1. BaHf2SnO6 (space group R3m): r2SCAN with independent particles and HSE06's gap, at long wavelengths zero-frequency birefringence at the independent-particle level 0.043, independent-particle refractive index in the long-wavelength limit 2.15
2. Hg6(PF6)Te4F3 (space group R3): r2SCAN with independent particles and HSE06's gap, at long wavelengths zero-frequency birefringence at the independent-particle level 0.012, independent-particle refractive index in the long-wavelength limit 2.00
3. Br2ClF (space group P2_1/m, monoclinic): r2SCAN+rVV10 with independent particles and HSE06's gap, at long wavelengths zero-frequency birefringence at the independent-particle level 0.845, independent-particle refractive index in the long-wavelength limit 2.07
4. MgN2O3Ta2 (space group Cmcm, orthorhombic): r2SCAN with independent particles and HSE06's gap, at long wavelengths zero-frequency birefringence at the independent-particle level 0.440, independent-particle refractive index in the long-wavelength limit 2.34
5. sulvanite-type Cu3TaS4 (space group P-43m): r2SCAN with independent particles and HSE06's gap, at long wavelengths zero-frequency birefringence at the independent-particle level 0.000, independent-particle refractive index in the long-wavelength limit 2.46; vs expt.: Cu3TaS4 (P-43m): refractive index 2.45 (film, at 477 nm, optical interference fringes)
6. wurtzite-stannite Cu2S4SnZn: r2SCAN+rVV10 with independent particles and HSE06's gap, at long wavelengths zero-frequency birefringence at the independent-particle level 0.141, independent-particle refractive index in the long-wavelength limit 2.75; vs expt.: Cu2S4SnZn (I-4): refractive index 2.817 (at 590.4 nm, 300 K, spectroscopic ellipsometry)
7. Sr3WN4 (strontium tungsten nitride) (space group P-42_1c, tetragonal): r2SCAN with independent particles and HSE06's gap, at long wavelengths zero-frequency birefringence at the independent-particle level 0.048, independent-particle refractive index in the long-wavelength limit 2.32
8. KSnSb (space group P63mc): r2SCAN+rVV10 with independent particles and r2SCAN+rVV10's gap, at long wavelengths zero-frequency birefringence at the independent-particle level 0.488, independent-particle refractive index in the long-wavelength limit 3.29
9. Na2CuGaP2 (sodium copper gallium phosphide) (space group Pmmn, orthorhombic): r2SCAN+rVV10 with independent particles and HSE06's gap, at long wavelengths zero-frequency birefringence at the independent-particle level 0.965, independent-particle refractive index in the long-wavelength limit 3.14
10. Cd3Ga4MoO12 (cadmium gallium molybdenum oxide) (space group Ia-3, cubic): r2SCAN with independent particles and HSE06's gap, at long wavelengths zero-frequency birefringence at the independent-particle level 0.000, independent-particle refractive index in the long-wavelength limit 2.19
11. Mg3MoN4 (space group Pmn21): r2SCAN with independent particles and HSE06's gap, at long wavelengths zero-frequency birefringence at the independent-particle level 0.028, independent-particle refractive index in the long-wavelength limit 2.28
12. NaCaTaS4 (sodium calcium tantalum sulfide) (space group Pnma, orthorhombic): r2SCAN+rVV10 with independent particles and HSE06's gap, at long wavelengths zero-frequency birefringence at the independent-particle level 0.078, independent-particle refractive index in the long-wavelength limit 2.17
13. SrAl2Se4 (strontium aluminum selenide) (space group I422, tetragonal): r2SCAN with independent particles and G0W0's gap, at long wavelengths zero-frequency birefringence at the independent-particle level 0.089, independent-particle refractive index in the long-wavelength limit 2.18
14. Mo3Se2S4 (space group P-62m): r2SCAN+rVV10 with independent particles and HSE06's gap, at long wavelengths zero-frequency birefringence at the independent-particle level 0.804, independent-particle refractive index in the long-wavelength limit 3.28
15. Ba3Hf2O7 (space group I4/mmm): r2SCAN with independent particles and HSE06's gap, at long wavelengths zero-frequency birefringence at the independent-particle level 0.023, independent-particle refractive index in the long-wavelength limit 1.98
16. RbAgBr2 (rubidium silver bromide) (space group Cmcm, orthorhombic): r2SCAN+rVV10 with independent particles and HSE06's gap, at long wavelengths zero-frequency birefringence at the independent-particle level 0.040, independent-particle refractive index in the long-wavelength limit 1.82